Calculated properties

Formula; Space group; System; measured; Method; Result
BaSrAuAs; F-43m; -; -; r2SCAN; "lowest q = 0 optical phonon frequency ν_opt (minus sign if imaginary) 60.18 cm⁻¹; orientation-averaged linear thermal expansion coefficient α_L(300 K) 18.20 ×10⁻⁶ K⁻¹; Grüneisen parameter at 300 K 1.699; C_p at 300 K 101.00 J/(mol K); 298.15 K entropy 200.84 J/(mol K)"
Ta3Cd; Cmmm; -; -; r2SCAN; "lowest q = 0 optical phonon frequency ν_opt (minus sign if imaginary) 45.37 cm⁻¹; orientation-averaged linear thermal expansion coefficient α_L(300 K) 8.466 ×10⁻⁶ K⁻¹; Grüneisen parameter at 300 K 1.843; C_p at 300 K 100.68 J/(mol K); 298.15 K entropy 162.96 J/(mol K)"
α-cadmium sulfate (CdSO4); -; at a pressure of 8 GPa; CdSO4 (orthorhombic, Pmn21) at ambient pressure: heat capacity 99.6 J/(mol K), standard entropy 123 J/(mol K) (298 K); PET-OMAD-S (machine-learned potential); "lowest q = 0 optical phonon frequency ν_opt (minus sign if imaginary) 57.84 cm⁻¹; orientation-averaged linear thermal expansion coefficient α_L(300 K) 7.863 ×10⁻⁶ K⁻¹; Grüneisen parameter at 300 K 1.078; C_p at 300 K 100.68 J/(mol K); 298.15 K entropy 119.34 J/(mol K)"
thiogallate-type cadmium thioaluminate (CdAl2S4); -; -; -; PET-OMAD-S (machine-learned potential); "lowest q = 0 optical phonon frequency ν_opt (minus sign if imaginary) 85.99 cm⁻¹; orientation-averaged linear thermal expansion coefficient α_L(300 K) 7.702 ×10⁻⁶ K⁻¹; Grüneisen parameter at 300 K 0.579; C_p at 300 K 151.90 J/(mol K); 298.15 K entropy 191.73 J/(mol K)"
Ti2Ga; P63/mmc; -; -; PBEsol; "lowest q = 0 optical phonon frequency ν_opt (minus sign if imaginary) 102.9 cm⁻¹; orientation-averaged linear thermal expansion coefficient α_L(300 K) 9.711 ×10⁻⁶ K⁻¹; Grüneisen parameter at 300 K 1.497; C_p at 300 K 72.39 J/(mol K); 298.15 K entropy 89.04 J/(mol K)"
MgLuYAl; F-43m; -; -; PBEsol; "lowest q = 0 optical phonon frequency ν_opt (minus sign if imaginary) 130.7 cm⁻¹; orientation-averaged linear thermal expansion coefficient α_L(300 K) 12.41 ×10⁻⁶ K⁻¹; Grüneisen parameter at 300 K 1.316; C_p at 300 K 97.08 J/(mol K); 298.15 K entropy 142.20 J/(mol K)"
WP2; C2/m; -; -; PBEsol; "lowest q = 0 optical phonon frequency ν_opt (minus sign if imaginary) 139.8 cm⁻¹; orientation-averaged linear thermal expansion coefficient α_L(300 K) 5.902 ×10⁻⁶ K⁻¹; Grüneisen parameter at 300 K 1.459; C_p at 300 K 65.16 J/(mol K); 298.15 K entropy 67.89 J/(mol K)"
sodalite-type magnesium oxide (MgO); -; -; MgO (Fm-3m): linear thermal expansion coefficient 10.8 10⁻⁶/K (295 K, compiled room-temperature measurements), Grüneisen parameter 1.54 (300 K, from measured expansion), heat capacity 37.2 J/(mol K) (300 K), standard entropy 6.4 cal/(mol K) (298 K, low-temperature heat capacity); PET-OMAD-S (machine-learned potential); "lowest q = 0 optical phonon frequency ν_opt (minus sign if imaginary) 174.7 cm⁻¹; orientation-averaged linear thermal expansion coefficient α_L(300 K) 4.931 ×10⁻⁶ K⁻¹; Grüneisen parameter at 300 K 0.684; C_p at 300 K 36.90 J/(mol K); 298.15 K entropy 31.38 J/(mol K)"
Mg3SnSe4; Cmmm; -; -; PBEsol; "lowest q = 0 optical phonon frequency ν_opt (minus sign if imaginary) 64.06 cm⁻¹; orientation-averaged linear thermal expansion coefficient α_L(300 K) 18.08 ×10⁻⁶ K⁻¹; Grüneisen parameter at 300 K 1.877; C_p at 300 K 196.96 J/(mol K); 298.15 K entropy 296.96 J/(mol K)"
Pb3SeTe2; P-3m1; -; -; PET-OMAD-S (machine-learned potential); "lowest q = 0 optical phonon frequency ν_opt (minus sign if imaginary) 42.62 cm⁻¹; orientation-averaged linear thermal expansion coefficient α_L(300 K) 18.95 ×10⁻⁶ K⁻¹; linear thermal expansion coefficient perpendicular to the c axis at 300 K -3.097 ×10⁻⁶ K⁻¹; linear thermal expansion coefficient parallel to the c axis at 300 K 63.05 ×10⁻⁶ K⁻¹; Grüneisen parameter at 300 K 1.877; C_p at 300 K 152.82 J/(mol K)"
SnPbSi2O8; P2/m; -; -; r2SCAN; "lowest q = 0 optical phonon frequency ν_opt (minus sign if imaginary) 115.0 cm⁻¹; orientation-averaged linear thermal expansion coefficient α_L(300 K) 4.880 ×10⁻⁶ K⁻¹; Grüneisen parameter at 300 K 1.228; C_p at 300 K 208.8 J/(mol K); 298.15 K entropy 189.2 J/(mol K)"
alpha-tin monosulfide (SnS); Pnma; at a pressure of 1.5 GPa; "SnS (B29, Pnma) at ambient pressure: heat capacity 49.3 J/(mol K) (298.15 K); SnS (orthorhombic, Pnma) at ambient pressure: standard entropy 77 J/(mol K) (298 K); SnS (α, Pnma) at ambient pressure: linear thermal expansion coefficient 14.1 10⁻⁶/K (300 K, average over axes)"; r2SCAN; "lowest q = 0 optical phonon frequency ν_opt (minus sign if imaginary) 42.79 cm⁻¹; orientation-averaged linear thermal expansion coefficient α_L(300 K) 10.73 ×10⁻⁶ K⁻¹; Grüneisen parameter at 300 K 0.670; C_p at 300 K 47.54 J/(mol K); 298.15 K entropy 75.58 J/(mol K)"
LaCuSn; F-43m; -; -; r2SCAN; "lowest q = 0 optical phonon frequency ν_opt (minus sign if imaginary) 131.4 cm⁻¹; orientation-averaged linear thermal expansion coefficient α_L(300 K) 12.58 ×10⁻⁶ K⁻¹; Grüneisen parameter at 300 K 1.658; C_p at 300 K 74.43 J/(mol K); 298.15 K entropy 123.87 J/(mol K)"
GaAl4Sb5; I-4m2; -; -; PET-OMAD-S (machine-learned potential); "lowest q = 0 optical phonon frequency ν_opt (minus sign if imaginary) 48.69 cm⁻¹; orientation-averaged linear thermal expansion coefficient α_L(300 K) 1.926 ×10⁻⁶ K⁻¹; Grüneisen parameter at 300 K 0.210; C_p at 300 K 229.6 J/(mol K); 298.15 K entropy 348.5 J/(mol K)"
Ba2SeTe; R-3m; -; -; PET-OMAD-S (machine-learned potential); "lowest q = 0 optical phonon frequency ν_opt (minus sign if imaginary) 72.96 cm⁻¹; orientation-averaged linear thermal expansion coefficient α_L(300 K) 15.81 ×10⁻⁶ K⁻¹; Grüneisen parameter at 300 K 1.507; C_p at 300 K 100.36 J/(mol K); 298.15 K entropy 194.16 J/(mol K)"
CuSiSbS; R3m; -; -; PET-OMAD-S (machine-learned potential); "lowest q = 0 optical phonon frequency ν_opt (minus sign if imaginary) 53.29 cm⁻¹; orientation-averaged linear thermal expansion coefficient α_L(300 K) 9.400 ×10⁻⁶ K⁻¹; linear thermal expansion coefficient perpendicular to the c axis at 300 K 2.021 ×10⁻⁶ K⁻¹; linear thermal expansion coefficient parallel to the c axis at 300 K 24.16 ×10⁻⁶ K⁻¹; Grüneisen parameter at 300 K 1.061; C_p at 300 K 90.88 J/(mol K)"